Computed values

Formula; Space group; System; Theory; Remark; Result; experiment
triclinic Ga1 Nb2 O8 Sc1; No. 2; +4.5% biaxial strain in the (010) plane; mTASK; -; calculated lowest direct bandgap 3.986 eV; -
CdP2; Pna21; -; rev-vdW-DF2; -; calculated lowest direct bandgap 1.661 eV; CdP2 (P43212): band gap = 2.02 eV (single crystal, 293 K)
SrCd2O3; Cmmm; -; HSE12s; -; calculated lowest direct bandgap 2.467 eV; -
monoclinic C18H10Cl2O2S2; No. 14; -; DSH; -; calculated lowest direct bandgap 2.832 eV; -
rhombohedral Ca1 O6 Sc2 Zr1; No. 146; -; HSE06; -; calculated lowest direct bandgap 6.209 eV; -
orthorhombic PF3 (trifluorophosphine); No. 40; +0.75% biaxial strain in the (100) plane; rev-vdW-DF2; -; calculated lowest direct bandgap 5.801 eV; -
hexagonal As1 Be1 Rb1; No. 187; -; r2SCAN; -; calculated lowest direct bandgap 1.215 eV; -
monoclinic Cd2 Cs1 K1 Po2 S1; No. 8; +3.6% biaxial strain in the (001) plane, other dimensions held; r²SCANh; -; "calculated lowest direct bandgap 1.796 eV; total energy per atom referenced to zero strain 11.69 meV/atom; mean in-plane stress σ∥ (positive = tensile) 1.290 GPa"; -
tetragonal Br2 Ca1 I2 Rb2; No. 139; -; rSCAN; -; calculated lowest direct bandgap 4.501 eV; -
monoclinic Al3 Ga1 N4; No. 8; -; HSE06; -; calculated lowest direct bandgap 4.910 eV; Al0.75Ga0.25N (alloy, wurtzite, P63mc): band gap = 5.25 eV (film, 300 K, deep-UV photoluminescence)
monoclinic C2H6Hg; No. 14; on the lattice of C2H6Zn; HSE06+D3; -; calculated lowest direct bandgap 5.279 eV; -
CuAu-ordered CuInS2; P-4m2; -; r2SCAN; -; calculated lowest direct bandgap 0.349 eV; CuInS2 (chalcopyrite, I-42d): band gap = 1.53 eV (single crystal, 300 K, spectroscopic ellipsometry)
orthorhombic Cs2 Pb1 Te2; No. 72; -; HSE06; -; calculated lowest direct bandgap 2.111 eV; -
beta-lutetium pyrosilicate; -; at 16 GPa; PBE0-1/3; -; calculated lowest direct bandgap 8.303 eV; Lu2Si2O7 (C2/m) at ambient pressure: optical gap = 7.15 eV (10 K, exciton peak in synchrotron VUV luminescence excitation)
LiTaOsSi; F-43m; -; PBE0; -; calculated lowest direct bandgap 3.024 eV; -
In3Se2SF3; R32; -; DSH+SOC; -; calculated lowest direct bandgap 2.610 eV; -
C30H18; P21/c; at 6 GPa; LDA; -; calculated lowest direct bandgap 2.112 eV; -
monoclinic C1 F1 Sr1; No. 12; -4.5% biaxial strain in the (001) plane; GW (G₀W₀@HSE06); -; calculated lowest direct bandgap 6.959 eV; -
In3AlAs4; P-43m; -; HISS; -; calculated lowest direct bandgap 1.343 eV; -
monoclinic Bi3 O2 S4 Sb1; No. 8; at 3 GPa; PBEsol; -; calculated lowest direct bandgap 0.952 eV; -
tetragonal Al4 Se2 Si1 Sn1; No. 82; -; HSE06; -; calculated lowest direct bandgap 1.755 eV; -
Mg8S5Se2Te; P3m1; -; HSE06; -; calculated lowest direct bandgap 2.039 eV; -
monoclinic H7 N1 S1 Si2; No. 9; -; DD-r²SCANH; -; calculated lowest direct bandgap 5.212 eV; -
tetragonal YbTaO4 (ytterbium tantalate); No. 141; -; PBEsol; 4f levels left out; calculated lowest direct bandgap 4.254 eV; -